Computed values

When TiTa2B6 (space group P6/mmm) is calculated with r2SCAN meta-GGA, the energy above the hull (EAH) is 19 meV atom⁻¹, the atomization energy per atom is 7.27 eV atom⁻¹, the Fermi-level density of states is 0.23 per eV per atom, the bare electronic specific heat coefficient γ is 4.95 mJ/(mol K²), the calculated density is 9.83 g/cc and the formation energy with SOC is -0.853 eV atom⁻¹. When Co2Zr3Mg (space group No. 123) is calculated with PBEsol+DMFT, the γel is 20.430 mJ/(mol K²). When Sn4AuCa5 (space group No. 123) is calculated with r2SCAN meta-GGA, the energy above the hull (EAH) is 54 meV atom⁻¹, the atomization energy per atom is 3.41 eV atom⁻¹, the Fermi-level density of states is 0.37 per eV per atom, the bare electronic specific heat coefficient γ is 8.7 mJ/(mol K²), the calculated density is 5.37 g/cc and the formation energy with SOC is -0.719 eV atom⁻¹. We ran PBEsol+DMFT on Ta3Ti2CN4 (space group P-6m2) (on the lattice of Ta3V2CN4) and found that its γel is 10.14 mJ/(mol K²). We ran r2SCAN meta-GGA on Nb3TiN4 (space group No. 221) and found that its energy above the hull (EAH) is 178 meV atom⁻¹, its atomization energy per atom is 6.70 eV atom⁻¹, its Fermi-level density of states is 0.46 per eV per atom, its bare electronic specific heat coefficient γ is 8.64 mJ/(mol K²) and its calculated density is 7.60 g/cc. When Ni2Pt7 (space group No. 162) (+2.4% biaxial strain in the (11-20) plane, other dimensions held) is calculated with PBEsol+DMFT, the γel is 64.620 mJ/(mol K²). When non-crystalline Mo–Ta–Si (52 at.% Mo, 26 at.% Ta and 22 at.% Si) is calculated with r2SCAN meta-GGA (remark: a learned potential made the glass), the DOS(EF) is 0.64 per eV per atom and the bare electronic specific heat coefficient is 1.8 ×10⁻⁴ k_B/K per atom. We ran PBEsol+DMFT on MnGa4 (space group Im-3m) (+2% biaxial strain in the (110) plane) (remark: not the ground state) and found that its γel is 18.540 mJ/(mol K²). In experiments on MnGa4 (Im-3m), the Sommerfeld coefficient is 9.15 mJ/(mol K²) (at low temperatures, by relaxation calorimetry, on several crystals glued together). When a (110)-oriented film of Mn3Ta2Hf (about 9 Å thick) is calculated with PBEsol+DMFT, the γel is 25.404 mJ/(mol K²). We ran r2SCAN meta-GGA on MoCoSi (space group Pnma) and found that its energy above the hull (EAH) is 19 meV atom⁻¹, its atomization energy per atom is 5.41 eV atom⁻¹, its Fermi-level density of states is 0.52 per eV per atom, its bare electronic specific heat coefficient γ is 3.66 mJ/(mol K²) and its calculated density is 8.13 g/cc. When Zr5NiZn4 (space group P4/mmm) is calculated with r2SCAN meta-GGA, the energy above the hull (EAH) is 40 meV atom⁻¹, the atomization energy per atom is 4.21 eV atom⁻¹, the Fermi-level density of states is 0.42 per eV per atom, the bare electronic specific heat coefficient γ is 10.0 mJ/(mol K²) and the calculated density is 7.17 g/cc. When Al2NbHf3 (space group No. 164) is calculated with PBEsol+DMFT, the γel is 15.084 mJ/(mol K²).